Within r2SCAN, Lu2FeS4 (space group Fd-3m) is found to have a bulk modulus B_0 of 74 GPa.
Within r2SCAN, LiAlGe (space group F-43m) is found to have a volume per atom of 17.7 Å3/atom. Experiment gives it a volume of 17.81 Å³/atom (293 K, diffraction).
Within HSE06+D3, triclinic C10H9IN2O (space group P-1) is found to have a D_calc of 1.966 g/cc, a ⟨d_NN⟩ of 1.188 Å, a length of lattice vector a of 5.789 Å, a b-axis length of 7.881 Å, a c-axis lattice parameter of 11.84 Å and an average distance from the I site to its first coordination shell of 2.082 Å.
Within HSE06, tetragonal LaOBr (space group P4/nmm) is found to have a high-frequency relative permittivity of 4.14, an optical refractive index of 2.03, an optical birefringence of 0.067, a sub-bandgap reflectance of 0.116 and an optical polarizability of 8.01 Å³ per formula unit. Measurements on LaOBr (tetragonal, P4/nmm) find a refractive index of 2 (Tb- or Tm-doped phosphor).